Calculated properties

With r2SCAN, we obtain for AmF15Pb6 (No. 160) a volume of 16.3 Å³ per atom.
Calculations on O5Sn2V (No. 12) with r2SCAN+U+rVV10 yield a volume of 12.0 Å³ per atom.
Calculations on TaW3 (No. 71) (-3% (100) biaxial strain) with PET-OMAD-S (machine-learned potential) yield a volume of 15.6 Å³ per atom.
With r2SCAN, we obtain for Pd3S (No. 63) a volume of 15.8 Å³ per atom.
With r2SCAN, we obtain for Nb3O24P6Zr (No. 146) a volume of 14.6 Å³ per atom.
Calculations on Cd4STe3 (No. 215) with Stillinger-Weber (force field) yield a volume of 31.5 Å³ per atom.
With r2SCAN, we obtain for LaAu (Cmcm) a volume of 27.7 Å³ per atom.
Calculations on F4FeK (No. 63) with r2SCAN+U yield a volume of 15.3 Å³ per atom. In experiments on F4FeK (Pmn21), the volume is 15.11 Å³/atom (diffraction).
With r2SCAN, we obtain for C4Ir5RuTa2 (No. 139) a volume of 11.7 Å³ per atom.
With HSE06, we obtain for AlO4Sr2 (No. 139) a volume of 12.9 Å³ per atom.
Calculations on Co2Ge3Hf3V (No. 38) with PBEsol yield a volume of 15.2 Å³ per atom.
With HSEsol, we obtain for Cu2Rh (No. 139) a volume of 12.1 Å³ per atom.
Calculations on Cu4Mg3Sn (No. 139) with r2SCAN+SOC yield a volume of 15.5 Å³ per atom.
Calculations on Ag5S4Sb (No. 36) with PBE yield a volume of 22.3 Å³ per atom. Experiment gives Ag5S4Sb (Cmc21) a volume of 20.80 Å³/atom (diffraction).
With PBEsol, we obtain for Cu4Ru4V (No. 139) a volume of 12.4 Å³ per atom.
Calculations on C2La6NSe3 (No. 12) with r2SCAN yield a volume of 24.2 Å³ per atom.
With r2SCAN, we obtain for Ge2LaO24Sr7V6 (No. 166) a volume of 11.3 Å³ per atom.
Calculations on AcFSe (No. 129) with HSE06 yield a volume of 22.6 Å³ per atom.
Calculations on PdSn2 (No. 58) with PET-MAD-S 1.6 (machine-learned potential) yield a volume of 22.8 Å³ per atom. Measurements on PdSn2 (I41/acd) find a volume of 21.37 Å³/atom (diffraction).
Calculations on 2H-NbSe2 (uniaxial strain ∥ [1-100]: +3%) with rVV10 yield a volume of 23.4 Å³ per atom. As measured, unstrained NbSe2 (P63/mmc) has a volume of 21.44 Å³/atom (diffraction).
With r2SCAN, we obtain for γ′-Ni3Al (Pm-3m) (-1% uniaxial strain along [001]) a volume of 10.9 Å³ per atom.
With PBEsol, we obtain for HgMg4SSe4 (No. 160) a volume of 25.9 Å³ per atom.
With r2SCAN, we obtain for InS6Y3 (No. 58) a volume of 21.4 Å³ per atom.
Calculations on MoTa3 (No. 10) with LDA yield a volume of 16.6 Å³ per atom.
Calculations on CoRuAs6 (C2/m) with r2SCAN yield a volume of 18.3 Å³ per atom.
Calculations on GaRhZn2 (No. 123) with r2SCAN yield a volume of 13.7 Å³ per atom.
Calculations on a statistically disordered mixed crystal of W0.5Fe0.5 (No. 229) with r2SCAN yield a volume of 13.9 Å³ per atom.
With r2SCAN, we obtain for H4NiSr2 (No. 59) a volume of 15.1 Å³ per atom.
Calculations on IrK3O4 (No. 13) with r2SCAN yield a volume of 15.5 Å³ per atom.
With PBEsol, we obtain for Co2NiRu (No. 8) a volume of 11.1 Å³ per atom.
Calculations on CrMoV2 (No. 216) with r2SCAN yield a volume of 13.3 Å³ per atom.
With r2SCAN, we obtain for Ga4GeP2Se (No. 121) a volume of 21.9 Å³ per atom.